Simulation summary

Formula  Symmetry  System  Theory  Remark  Calculated energy band gap [eV]  expt.
germanium diiodide  Pnma  -  DFT-HSE06  -  2.56  GeI2 (P-3m1): band gap = 2.59 eV (optical measurement)
Mn5H2F8  P42/mnm  -  r2SCAN+U  -  3.10  -
CuRu  C2/m  -  DFT (LDA)  -  0.00  -
SrFCl  P63/mmc  -  HSE06@PBE  -  7.11  -
Pt4NdK4  I4/m  -  DFT-r2SCAN  4f levels left out  0.00  -
Li2GeSe3  Cmc2_1  -  DFT-HSE06  -  2.59  -
BiLaO2Cl2  P4mm  -  DFT-r2SCAN  -  2.98  -
Zn5Sm  F-43m  -  r2SCAN+rVV10  4f levels left out  0.00  -
CuBS3  Cc  -  DFT-r2SCAN  -  0.33  -
lithium tetrahydroberyllate  I4_1/a  -  DD-RSH-CAM  -  6.93  -
antifluorite Li2Te  Fm-3m  at 3 GPa  DFT-HSE06  -  3.27  -
VNb3  Fm-3m  -  DFT-PBE  -  0.00  -